Calculated properties

Calculations on LiRaF3 (Pm-3m) with DD-r²SCANH with spin-orbit coupling yield an energy by which the lowest direct gap exceeds the band gap with the DD-r2SCANH functional of 0.00 eV.
Calculations on tetragonal intermetallic CoNiAl2 (No. 123) with DFT-LDA yield a mean density of states in a window of roughly ±0.4 eV centred on E_F of 0.601 states/eV per atom and a maximum local spin moment of 0.000 Bohr magnetons.
Calculations on ZnSiPSb (I212121) with GGA-PBEsol yield a calculated direct gap E_g,dir of 0.382 eV.
Calculations on triclinic sodium bismuth cobalt oxide (NaBi4CoO8) (No. 2) (no spin) with r²SCAN+U yield a calculated band gap E_g of 2.0 eV.
Calculations on orthorhombic AgCuSb2S4 (No. 31) with r²SCAN+rVV10 yield a static k value of 23.
Calculations on tetragonal magnesium niobium tin germanide (MgNb4Sn2Ge) (No. 140) with r²SCAN yield a volumetric mass density of 7.95 g/cc, a cohesive energy (E_coh) of 4.98 eV per atom and a N(E_F) of 0.544 per eV per atom.
With r²SCAN, we obtain for cubic cesium zinc palladium fluoride (Cs2ZnPdF6) (No. 225) a volumetric mass density of 5.77 g/cc and a cohesive energy (E_coh) of 3.66 eV per atom.
With r²SCAN, we obtain for rhombohedral barium indium tungsten oxide (BaIn2W2O8) (No. 166) (remark: or more) a largest principal value of the conduction-band effective mass tensor of 50 m_e.
With GGA-PBEsol, we obtain for rhombohedral lanthanum copper sulfide (LaCuS2) (No. 166) (remark: without LO-TO splitting) a highest optical phonon frequency at Γ of 423 1/cm.
With r²SCAN+U, we obtain for monoclinic barium cobalt manganese oxide (Ba2CoMnO6) (No. 12) a maximum local magnetic moment of 2.55 Bohr magnetons, a magnetization of 0.00 T and an energy of the lowest non-ferromagnetic order relative to the ferromagnetic state of -19 meV per magnetic atom.
With r²SCAN+rVV10, we obtain for trigonal TlInPo (No. 156) an atomic volume of 34 A^3/atom.
Calculations on rhombohedral strontium gallium selenide (Sr2Ga2Se) (No. 166) with r²SCAN+rVV10 yield a volumetric mass density of 4.79 g/cc, a signed distance to the hull of all other phases (positive above) of 16 meV per atom, a cohesive energy (E_coh) of 3.83 eV per atom and a N(E_F) of 0.28 per eV per atom.
When RuSe2 (Pa-3) is measured, the optical gap is 1.0 eV (298 K). With r²SCAN, we obtain for cubic ruthenium diselenide a calculated band gap E_g of 0.5 eV.
Calculations on a neutral sulfur-site vacancy (V(S)) (next to 3 W) in hexagonal tantalum tungsten sulfide (TaWS4) (No. 187) (24-atom cell, from the pure elements) with rVV10 (remark: doubtful: it includes the strain energy of another functional's geometry) yield a defect formation energy of 3.3 eV.
Calculations on monoclinic iron cobalt arsenide (FeCoAs4) (No. 10) with r²SCAN (remark: the magnetic order is undecided) yield a maximum local magnetic moment of 0.81 Bohr magnetons, a magnetization of 0.00 T, a magnitude of the spin polarisation P at the Fermi energy of 17 % and an energy of the lowest non-ferromagnetic order relative to the ferromagnetic state of -4 meV per magnetic atom.
As measured, CaGaSiH (P3m1) has a = 4.091, c = 4.763 Å (diffraction). Calculations on CaGaSiH (P3m1) with GGA-PBEsol yield a volumetric mass density of 3.496 g/cc, a mean NN distance of 2.066 Å, an a of 4.056 Å, a c lattice constant of 4.631 Å and an average of the 3 shortest interatomic distances from the Si site of 2.408 Å.
As measured, TlI (Cmcm) has a band gap of 2.8 eV. Calculations on orthorhombic thallium(I) iodide with HSE06@PBE yield a calculated band gap E_g of 2.6 eV.
Calculations on La2Pt2Cd (P4/mbm) with GGA-PBE yield a volumetric mass density of 10.34 g/cc, a signed distance to the hull of all other phases (positive above) of -7 meV per atom, a cohesive energy (E_coh) of 5.05 eV per atom and a N(E_F) of 0.73 per eV per atom.
Calculations on T2-MgAl2C2 (at 4 GPa) with GW (G₀W₀@LDA) yield a calculated band gap E_g of 2.5 eV.
With PBE+D3(BJ), we obtain for a sheet of VSnS4 (P2/m) (2 layers) (remark: doubtful: the cells may differ in a second way, such as a distortion that only some of them made, so their differences needn't come from the stated change) a cleavage energy E_cl of 0.4 J/m².
With r²SCAN, we obtain for rhombohedral scandium niobium molybdenum oxide (ScNbMoO7) (No. 146) a heat of formation of -2.8 eV per atom.
With DFT-LDA, we obtain for insizwaite (platinum dibismuthide) (remark: doubtful) a mean density of states in a window of roughly ±0.4 eV centred on E_F of 0.367 states/eV per atom.
Calculations on cubic zirconium tantalum carbide (Zr3TaC4) (No. 221) with r²SCAN (remark: doubtful: it includes the strain energy of another functional's geometry) yield a mixing energy relative to ZrC and TaC in the Fm-3m structure of -15.03 meV per atom.
Calculations on orthorhombic NiSiN2 (No. 24) with r²SCAN yield a volumetric mass density of 4.79 g/cc, a signed distance to the hull of all other phases (positive above) of 138 meV per atom and a cohesive energy (E_coh) of 5.34 eV per atom.